Within r2SCAN meta-GGA, C₆NiSr₃ (P6₃/m, hexagonal) is found to have a formation enthalpy of -0.17 eV/atom.
grossite monocalcium dialuminate (ion: Mn2+) was studied in a hybrid's calculation of manganese's light (HSE06 ΔSCF on r2SCAN+U's structure, scaled to measurement), where its photon energy of Mn(II) emission equals 2.26 eV.
B₂Be₂Cu₃S₇ (C2, monoclinic) (no spin) was studied in DFT (PBE), where its compression modulus equals 99 GPa.
Within r2SCAN meta-GGA, potassium tetraoxorhenate(VII) (I4̄2m, tetragonal) is found to have a total magnetic moment per atom of 0.00 μB/atom.
H₄HfMg (R3̄m, rhombohedral) was studied in DFT (PBEsol), where its PBEsol temperature derivative of pressure at constant volume and 300 K equals 2.91 MPa/K.
BaLuAcHfO6 (R3) was studied in r2SCAN meta-GGA, where its theoretical density equals 9.02 g/cm^3, its energy relative to the most stable decomposition products equals 17 meV atom⁻¹ and its cohesive energy (E_coh) equals 7.02 eV/atom.
AlHMnNi₆ (F4̄3m, cubic) was studied in DFT (PBE), where its formation enthalpy equals -0.25 eV/atom.
Within r2SCAN meta-GGA, Sc2MnFeC2 (P-42m) is found to have a maximum local magnetic moment of 2.68 μ_B, a net magnetization of 0.00 T, a magnitude of the spin polarization at the Fermi level of 0.0 % and an E(lowest non-FM order) − E(FM) of -285.1 meV per magnetic atom.
Within VASP (PBEsol with hybrid band edges), SnS grown at 300 °C and anion share 1 with Na and Pb doping concentrations of 10^19.43 and 10^19.4 cm⁻³ (remark: in holes, at the solubility limit) is found to have a log10 of the maximum achievable doping in cm⁻³ of 19.71.
Within PBEsol+U+V, Mn2Fe3VO8 (C2/m) (element: Mn) is found to have a mean Hubbard parameter U from linear-response calculations of 7.01 eV, a mean extended Hubbard parameter V for metal–ligand pairs (linear response) of 0.89 eV and a d-projected weight at the valence-band maximum (VBM) within PBEsol+U+V of 32 %.
MoSi2-type AlAu2 (I4/mmm) was studied in DFT (PBEsol), where its density of states N(E) averaged over approximately EF ± 0.2 eV equals 0.236 states/eV per atom, its mean magnitude of the group velocity on the Fermi surface equals 11.58 10⁵ m/s, its polycrystalline shear modulus in the Voigt-Reuss-Hill approximation equals 30.32 GPa, its aggregate Young's modulus Y (VRH) equals 85.38 GPa, its elastic stiffness constant C11 equals 165.2 GPa and its elastic stiffness constant C12 equals 144.1 GPa.
MgGe2As2S2 (R-3m) was studied in HSE06 with spin-orbit coupling where it matters, where its me* equals 0.31 m_0.
Within PET-OMat-S (machine-learned potential), CNNbTi (I4₁md, tetragonal) (remark: without LO-TO splitting) is found to have a highest optical phonon frequency at Γ of 637 1/cm.
Within r2SCAN+rVV10, F₅MnRb₂ (P4/mmm, tetragonal) is found to have a theoretical density of 3.65 g/cm^3, an energy relative to the most stable decomposition products of -5 meV atom⁻¹ and a cohesive energy (E_coh) of 4.25 eV/atom.
Within r2SCAN+rVV10, F₃LiRa (Pm3̄m, cubic) is found to have a frequency of the highest optical mode at q = 0 neglecting LO–TO splitting of 349 1/cm, a frequency of the most intense IR-active mode of 349 1/cm, an IR intensity ratio I_max/ΣI of 54 %, an IIR of the most intense line of 745 km/mol per formula unit and a total IR intensity per unit volume of 20.69 km/mol per Å³.
Within DFT-LDA, MgZnSe2 (P3m1) is found to have a calculated smallest direct gap of 1.589 eV.